{"formula": "ordered InP0.5As0.5", "sg": "No. 26", "xc": "B3PW91", "calculated band gap [eV]": 1.2}
{"formula": "Heusler Co2MnGa", "case": "under uniaxial strain of +0.8% in the [110] direction", "xc": "PBEsol", "calculated band gap [eV]": 0.0, "observed": "unstrained Co2MnGa (Fm-3m): band gap = 0 eV (a metal, no gap)"}
{"formula": "AuSbO2", "sg": "No. 11", "xc": "OFR2", "calculated band gap [eV]": 1.2}
{"formula": "CuSi", "sg": "Immm", "xc": "MS-PBEl", "calculated band gap [eV]": 0.0}
{"formula": "Ra2CaPtO6", "sg": "Fm-3m", "xc": "r2SCAN", "calculated band gap [eV]": 0.0}
{"formula": "orthorhombic zirconium(IV) molybdate", "case": "under uniaxial strain of +2% in the [001] direction", "xc": "HSE06", "calculated band gap [eV]": 4.7}
{"formula": "BaZn(BO3)F", "sg": "No. 174", "xc": "HSE06", "calculated band gap [eV]": 5.5, "observed": "optical gap = 5.56 eV (UV cut-off)"}
{"formula": "ordered Sr0.5Ca0.5N2", "sg": "No. 5", "xc": "HSE06", "calculated band gap [eV]": 0.3}
{"formula": "BaRhZn3", "sg": "C2/m", "xc": "r2SCAN", "calculated band gap [eV]": 0.0}
{"formula": "bct Si", "sg": "I4/mmm", "case": "at 4 GPa", "xc": "r2SCAN", "calculated band gap [eV]": 0.2, "observed": "Si (phase not stated) at ambient pressure: band gap = 1.12 eV (indirect, intrinsic)"}
{"formula": "LiNbFe2P2", "sg": "No. 51", "xc": "PBEsol", "calculated band gap [eV]": 0.0}
{"formula": "CaGaAlS4", "sg": "No. 125", "case": "constrained to the SrGaAlS4 lattice", "xc": "HSE06", "calculated band gap [eV]": 3.6}
{"formula": "Nb5Te2", "sg": "No. 139", "case": "-1% (001) biaxial strain", "xc": "rev-vdW-DF2", "calculated band gap [eV]": 0.0}
{"formula": "BeCd2Te3", "sg": "No. 156", "case": "-2.4% (0001) biaxial strain", "xc": "HSE06", "calculated band gap [eV]": 1.8}
{"formula": "Rb4TlZn3F12", "sg": "Im-3m", "xc": "HSE06", "calculated band gap [eV]": 1.4}
{"formula": "Ba2Sc2O5", "sg": "No. 123", "case": "constrained to the Ba2In2O5 lattice", "xc": "HSE06", "calculated band gap [eV]": 2.9}